Simulation summary

When InAs (compare: elements) is calculated with RPBE, the V0 (RPBE) is 30.59 Å³/atom and the formation energy computed using the RPBE functional is -0.231 eV atom⁻¹. As measured, it has a volume of 27.79 Å³/atom (diffraction) and a formation enthalpy of -58.6 kJ/mol (298 K).

We ran RPBE on Hf₃Hg₂N₂ (R-3m) (compare: mixture) and found that its V0 (RPBE) is 16.54 Å³/atom and its formation energy computed using the RPBE functional is -0.757 eV atom⁻¹.

We ran RPBE on K₂Ni₁₂As₇ (P-6) (compare: mixture) and found that its V0 (RPBE) is 14.95 Å³/atom and its formation energy computed using the RPBE functional is -0.201 eV atom⁻¹. Measurements on it find a volume of 13.72 Å³/atom (diffraction).